DFT results

[optPBE-vdW] orthorhombic Zn3CdBeSe5 (Imm2, #44): volume = 23.7 Å³ per atom
[r2SCAN+U+rVV10] TiIBr2 (Amm2): volume = 32.2 Å³ per atom
[PBEsol] tetragonal Os2YGe2 (I4/mmm, #139): volume = 17.4 Å³ per atom
[r2SCAN+rVV10] monoclinic ScBr2Cl (C2/m, #12): volume = 28.3 Å³ per atom
[r2SCAN+rVV10] tetragonal Bi3O2S3 (I4/mmm, #139): volume = 20.5 Å³ per atom [expt.: volume 20.31 Å³/atom (diffraction)]
[r2SCAN] trigonal Nb2TaSiC4 (P3m1, #156): volume = 13.2 Å³ per atom
[r2SCAN] orthorhombic Ni4Ca3As4 (Immm, #71): volume = 17.7 Å³ per atom
[r2SCAN] orthorhombic InCuCeS3 (Cmcm, #63): volume = 23.9 Å³ per atom
[r2SCAN] tetragonal Ru2Nb3 (P4/mmm, #123): volume = 16.2 Å³ per atom
[r2SCAN] monoclinic PtTe5 (P21/m, #11): volume = 33.3 Å³ per atom
[r2SCAN] Ni3Au3Ag2 (Fmm2) (remark: doubtful): volume = 15.0 Å³ per atom
[r2SCAN] Zr2Ni2Pd (P4/mbm): volume = 15.9 Å³ per atom